Laboratory data

When BH2N (P43212, 48 atoms per cell, diffraction) is measured, the cell volume V is 486.8 Å³. Researchers measured SnPd (Pnma, 8 atoms per cell, diffraction) and found that its cell volume V is 149.1 Å³. Researchers measured Co2TiSn (L2_1, Fm-3m, Z = 4) and found that its cell volume V is 224 Å³. When MgBr2 (hexagonal, P-3m1, Z = 1) is measured, the cell volume V is 78.3 Å³. Researchers measured C9H9ClNO (P-1, 42 atoms per cell, 295 K, diffraction) and found that its cell volume V is 439.9 Å³. Researchers measured Rb2TeBr6 (Fm-3m, Z = 4, synchrotron powder X-ray diffraction) and found that its cell volume V is 1251 Å³. Researchers measured CaH2 (Pnma, Z = 4, diffraction) and found that its cell volume V is 143.8 Å³. Researchers measured Nb2InC (P63/mmc, Z = 2, powder) and found that its cell volume V is 125.2 Å³. Researchers measured InN (P63mc, Z = 2) and found that its cell volume V is 61.53 Å³. Researchers measured TbBi2IO4 (P4/mmm, Z = 1, diffraction) and found that its cell volume V is 146.6 Å³. When LiErO2 (P21/c, Z = 4, diffraction) is measured, the cell volume V is 202.5 Å³. Researchers measured ZrH7CN4F5 (Pnma, 72 atoms per cell, 283 K, diffraction) and found that its cell volume V is 739.2 Å³.